DFT results

When Cr3Si in Pm-3n is calculated with r2SCAN+D3, the spin moment at the Cr site is 0.73 μB.
We ran r2SCAN+rVV10 on R-3m Sb2Te3(0001) on F-43m ZnS(110) and found that its work of separation is 0.269 J/m^2, its minimum interfacial distance is 3.23 angstrom and its interfacial dipole energy is -0.314 eV.
When Cs2EuBr2Cl2 in I4/mmm is calculated with r2SCAN+rVV10, the Cs 5p orbital occupancy per atom is 6.0, the barycentre of the filled part of the Cs 5p band referenced to the valence band edge Ev is -10.38 eV, the Eu 5d orbital occupancy per atom is 1.1, the Eu 4f orbital occupancy per atom is 7.0, the barycentre of the filled part of the Eu 4f band referenced to the valence band edge Ev is -0.11 eV and the Br 4p orbital occupancy per atom is 5.6.
When Zr2RuOsFe2Sn2 in P-42m is calculated with hybrid DFT (HSE06), the E_f is -0.24 eV/atom.
We ran DFT (r2SCAN) on Y3NbRu4 in P4/mmm and found that its N_4d(EF) of Y in states/(eV·Y atom) is 0.24, its N_4d(EF) of Nb in states/(eV·Nb atom) is 0.22 and its N_4d(EF) of Ru in states/(eV·Ru atom) is 0.32.
We ran r2SCAN0 on AlSb in F-43m and found that its calculated minimum vertical gap between the valence and conduction bands is 3.29 eV. Experimentally, it has a smallest direct gap of 2.3 eV.
When Ta6V7 in R-3m is calculated with DFT (r2SCAN), the N(EF) with SOC is 0.97 per eV per atom and the binding energy per atom relative to free atoms (SOC included) is 6.06 eV/atom.
When Sc2Cu3 in Fdd2 is calculated with DFT (r2SCAN), the density of states at the Fermi level is 0.78 per eV per atom.